Within DFT-r2SCAN, orthorhombic Pt5Al (space group #65) is found to have a states at Fermi level with spin-orbit coupling of 0.83 per eV per atom and a cohesive energy with spin-orbit coupling of 5.36 eV/atom.
A7 P (space group R-3m) was studied in r²SCAN+D3(BJ), where its volume equals 15.4 Å³ per atom. Experimentally, P (Cmce) has a volume of 19.03 Å³/atom (293 K, diffraction).
monoclinic Ca3Al4Si2 (space group #12) was studied in DFT-r2SCAN, where its bulk modulus equals 53 GPa.
monoclinic SrTaO2N (space group #9) (at 300 kelvin) was studied in DFT-r2SCAN, where its frequency below which heat is carried (50%) equals 99 cm-1 and its frequency below which heat is carried (90%) equals 377 cm-1.